Task: estimate the r2SCAN result for tetragonal BaSrMo₂O₈ [I-4m2, tetragonal].
Answer: band gap pressure coefficient -9.4 meV/GPa, calculated band-gap deformation potential dE_g/d ln V 0.56 eV, calculated derivative of the smallest direct gap with respect to ln V -0.08 eV and bulk modulus −V(∂P/∂V) 59.7 GPa

Q: What does r2SCAN+U give for trigonal MgNi₂O₃ [P-3m1, trigonal]?
A: The band gap pressure coefficient is 8.5 meV/GPa, the calculated band-gap deformation potential dE_g/d ln V is -1.68 eV, the calculated derivative of the smallest direct gap with respect to ln V is -1.73 eV, the fractional change in magnetic moment per fractional change in volume is 0.06 and the bulk modulus −V(∂P/∂V) is 196 GPa.

Q: What does r2SCAN+rVV10 give for rhombohedral Sb₂TeS₂ [R3m, rhombohedral]?
A: The band gap pressure coefficient is -96.0 meV/GPa, the calculated band-gap deformation potential dE_g/d ln V is 3.15 eV, the calculated derivative of the smallest direct gap with respect to ln V is 3.20 eV and the bulk modulus −V(∂P/∂V) is 32.8 GPa.

Q: What does r2SCAN give for monoclinic BaPO₃F (barium monofluorophosphate) [P2₁/c, monoclinic]?
A: The band gap pressure coefficient is 86.9 meV/GPa, the calculated band-gap deformation potential dE_g/d ln V is -4.69 eV, the calculated derivative of the smallest direct gap with respect to ln V is -4.63 eV and the bulk modulus −V(∂P/∂V) is 54.0 GPa.

Q: What does r2SCAN+U give for monoclinic Fe₄GeO₈ [C2/m, monoclinic]?
A: The band gap pressure coefficient is 1.2 meV/GPa, the calculated band-gap deformation potential dE_g/d ln V is -0.19 eV, the calculated derivative of the smallest direct gap with respect to ln V is -0.24 eV, the fractional change in magnetic moment per fractional change in volume is 0.07 and the bulk modulus −V(∂P/∂V) is 157 GPa.

Q: What does r2SCAN+U give for Zn3CoO4 [Pmn21]?
A: The band gap pressure coefficient is 6.7 meV/GPa, the calculated band-gap deformation potential dE_g/d ln V is -1.00 eV, the calculated derivative of the smallest direct gap with respect to ln V is -1.12 eV, the fractional change in magnetic moment per fractional change in volume is 0.03 and the bulk modulus −V(∂P/∂V) is 149 GPa.

Q: What does r2SCAN give for Cs2AgZn(SCN)5 [Pmn21]?
A: The band gap pressure coefficient is -231 meV/GPa, the calculated band-gap deformation potential dE_g/d ln V is 2.73 eV, the calculated derivative of the smallest direct gap with respect to ln V is 2.77 eV and the bulk modulus −V(∂P/∂V) is 11.8 GPa.

Task: estimate the r2SCAN+rVV10 result for monoclinic K₂SbCl₅ [P2₁/c, monoclinic].
Answer: band gap pressure coefficient -13.2 meV/GPa, calculated band-gap deformation potential dE_g/d ln V 0.24 eV, calculated derivative of the smallest direct gap with respect to ln V 0.19 eV and bulk modulus −V(∂P/∂V) 18.0 GPa

Task: estimate the r2SCAN result for rhombohedral erbium oxyfluoride (remark: 4f levels left out).
Answer: band gap pressure coefficient 10.9 meV/GPa, calculated band-gap deformation potential dE_g/d ln V -1.75 eV, calculated derivative of the smallest direct gap with respect to ln V -1.75 eV and bulk modulus −V(∂P/∂V) 160 GPa

Q: What does r2SCAN+U give for trigonal Ba₃MnTi₂O₈ [P-3m1, trigonal]?
A: The band gap pressure coefficient is -44.5 meV/GPa, the calculated band-gap deformation potential dE_g/d ln V is 3.80 eV, the calculated derivative of the smallest direct gap with respect to ln V is 2.46 eV, the fractional change in magnetic moment per fractional change in volume is 0.00 and the bulk modulus −V(∂P/∂V) is 85.4 GPa.

Q: What does r2SCAN+rVV10 give for monoclinic BiSb₇Te₁₂ [C2/m, monoclinic]?
A: The band gap pressure coefficient is -135 meV/GPa, the calculated band-gap deformation potential dE_g/d ln V is 3.90 eV and the bulk modulus −V(∂P/∂V) is 29.0 GPa.

Task: estimate the r2SCAN result for monoclinic Cr₂VS₄ [C2/m, monoclinic].
Answer: band gap pressure coefficient -16.9 meV/GPa, calculated band-gap deformation potential dE_g/d ln V 1.35 eV, calculated derivative of the smallest direct gap with respect to ln V 1.25 eV, fractional change in magnetic moment per fractional change in volume 0.48 and bulk modulus −V(∂P/∂V) 79.9 GPa

Task: estimate the r2SCAN result for monoclinic Ag₂PdF₇ [C2/c, monoclinic].
Answer: band gap pressure coefficient -8.8 meV/GPa, calculated band-gap deformation potential dE_g/d ln V 0.09 eV, calculated derivative of the smallest direct gap with respect to ln V -0.29 eV, fractional change in magnetic moment per fractional change in volume -0.07 and bulk modulus −V(∂P/∂V) 10.0 GPa

Task: estimate the r2SCAN+rVV10 result for monoclinic La₄N₂SeS₂ [C2/m, monoclinic].
Answer: band gap pressure coefficient -137 meV/GPa, calculated band-gap deformation potential dE_g/d ln V 4.05 eV and bulk modulus −V(∂P/∂V) 29.6 GPa

Q: What does r2SCAN give for rhombohedral Y₃O₃S [R-3, rhombohedral]?
A: The band gap pressure coefficient is 25.5 meV/GPa, the calculated band-gap deformation potential dE_g/d ln V is -2.86 eV, the calculated derivative of the smallest direct gap with respect to ln V is -2.51 eV and the bulk modulus −V(∂P/∂V) is 112 GPa.

Task: estimate the r2SCAN+rVV10 result for C9H9BrCuN5 [P-1].
Answer: band gap pressure coefficient -166 meV/GPa, calculated band-gap deformation potential dE_g/d ln V 2.25 eV, calculated derivative of the smallest direct gap with respect to ln V 2.29 eV and bulk modulus −V(∂P/∂V) 13.5 GPa

Task: estimate the r2SCAN+rVV10 result for Ag3Bi3ZrSe8 [R-3m].
Answer: band gap pressure coefficient -27.4 meV/GPa, calculated band-gap deformation potential dE_g/d ln V 1.52 eV, calculated derivative of the smallest direct gap with respect to ln V 3.01 eV and bulk modulus −V(∂P/∂V) 55.5 GPa

Q: What does r2SCAN give for orthorhombic CaCuMg₁₄O₁₆ [Pmmm, orthorhombic]?
A: The band gap pressure coefficient is -4.1 meV/GPa, the calculated band-gap deformation potential dE_g/d ln V is 0.66 eV and the bulk modulus −V(∂P/∂V) is 161 GPa.

Q: What does r2SCAN+rVV10 give for monoclinic C₂H₁₀AlB₅N₂O₁₀ [Pc, monoclinic]?
A: The band gap pressure coefficient is 159 meV/GPa, the calculated band-gap deformation potential dE_g/d ln V is -5.31 eV, the calculated derivative of the smallest direct gap with respect to ln V is -5.31 eV and the bulk modulus −V(∂P/∂V) is 33.4 GPa.

Task: estimate the r2SCAN result for mercury pyroantimonate pyrochlore.
Answer: band gap pressure coefficient 31.8 meV/GPa, calculated band-gap deformation potential dE_g/d ln V -5.65 eV, calculated derivative of the smallest direct gap with respect to ln V -5.29 eV and bulk modulus −V(∂P/∂V) 178 GPa

Task: estimate the r2SCAN+rVV10 result for orthorhombic CdBeTe₂ [Pmn2₁, orthorhombic].
Answer: band gap pressure coefficient -71.1 meV/GPa, calculated band-gap deformation potential dE_g/d ln V 3.48 eV, calculated derivative of the smallest direct gap with respect to ln V 3.30 eV and bulk modulus −V(∂P/∂V) 49.0 GPa

Task: estimate the r2SCAN result for monoclinic Ba₂Cd(HPO₄)₂(H₂PO₄)₂ [P2₁/c, monoclinic].
Answer: band gap pressure coefficient 98.9 meV/GPa, calculated band-gap deformation potential dE_g/d ln V -5.61 eV, calculated derivative of the smallest direct gap with respect to ln V -5.61 eV and bulk modulus −V(∂P/∂V) 56.7 GPa

Task: estimate the r2SCAN+rVV10 result for trigonal InSnAsSe [P3m1, trigonal].
Answer: band gap pressure coefficient -98.9 meV/GPa, calculated band-gap deformation potential dE_g/d ln V 2.49 eV, calculated derivative of the smallest direct gap with respect to ln V 2.07 eV and bulk modulus −V(∂P/∂V) 25.2 GPa

Q: What does r2SCAN+rVV10 give for triclinic C₃₄H₂₄N₆O₁₀Zn₂ [P-1, triclinic]?
A: The band gap pressure coefficient is 21.8 meV/GPa, the calculated band-gap deformation potential dE_g/d ln V is -0.31 eV, the calculated derivative of the smallest direct gap with respect to ln V is -0.17 eV and the bulk modulus −V(∂P/∂V) is 14.3 GPa.

Q: What does r2SCAN give for Sr2Ag2TeSeF2 [P4mm]?
A: The band gap pressure coefficient is 53.2 meV/GPa, the calculated band-gap deformation potential dE_g/d ln V is -2.90 eV, the calculated derivative of the smallest direct gap with respect to ln V is -2.90 eV and the bulk modulus −V(∂P/∂V) is 54.5 GPa.

Task: estimate the r2SCAN+U result for monoclinic CrTiF₅ [C2/m, monoclinic].
Answer: band gap pressure coefficient -12.1 meV/GPa, calculated band-gap deformation potential dE_g/d ln V 0.68 eV, calculated derivative of the smallest direct gap with respect to ln V 0.62 eV, fractional change in magnetic moment per fractional change in volume 0.07 and bulk modulus −V(∂P/∂V) 56.0 GPa

Q: What does r2SCAN give for rhombohedral ordered ZnSe₀.₈S₀.₂ [R3m, rhombohedral]?
A: The band gap pressure coefficient is 59.5 meV/GPa, the calculated band-gap deformation potential dE_g/d ln V is -4.02 eV, the calculated derivative of the smallest direct gap with respect to ln V is -4.02 eV and the bulk modulus −V(∂P/∂V) is 67.6 GPa.

Q: What does r2SCAN+U+rVV10 give for trigonal InVSbF₆ [P3, trigonal]?
A: The band gap pressure coefficient is -70.6 meV/GPa, the calculated band-gap deformation potential dE_g/d ln V is 0.77 eV, the calculated derivative of the smallest direct gap with respect to ln V is 0.00 eV, the fractional change in magnetic moment per fractional change in volume is 0.00 and the bulk modulus −V(∂P/∂V) is 10.9 GPa.

Q: What does r2SCAN+rVV10 give for monoclinic Sr₃Si₂P₄ [C2/c, monoclinic]?
A: The band gap pressure coefficient is -32.7 meV/GPa, the calculated band-gap deformation potential dE_g/d ln V is 1.76 eV, the calculated derivative of the smallest direct gap with respect to ln V is 2.75 eV and the bulk modulus −V(∂P/∂V) is 53.6 GPa.

Q: What does r2SCAN give for cubic ScMnRuAl [F-43m, cubic]?
A: The band gap pressure coefficient is 0.6 meV/GPa, the calculated band-gap deformation potential dE_g/d ln V is -0.07 eV, the calculated derivative of the smallest direct gap with respect to ln V is -0.36 eV, the fractional change in magnetic moment per fractional change in volume is 0.76 and the bulk modulus −V(∂P/∂V) is 134 GPa.

Task: estimate the r2SCAN result for rhombohedral K₂Mg(CO₃)₂ (potassium magnesium carbonate) [R-3m, rhombohedral].
Answer: band gap pressure coefficient -3.2 meV/GPa, calculated band-gap deformation potential dE_g/d ln V 0.18 eV, calculated derivative of the smallest direct gap with respect to ln V 0.18 eV and bulk modulus −V(∂P/∂V) 55.1 GPa
When it is measured, the bulk modulus is 57 GPa (single crystal, synchrotron single-crystal XRD in a diamond-anvil cell).

Q: What does r2SCAN+U give for LiCo(SO4)(OH) [P21/c]?
A: The band gap pressure coefficient is -15.8 meV/GPa, the calculated band-gap deformation potential dE_g/d ln V is 0.86 eV, the calculated derivative of the smallest direct gap with respect to ln V is 0.81 eV, the fractional change in magnetic moment per fractional change in volume is 0.03 and the bulk modulus −V(∂P/∂V) is 54.6 GPa.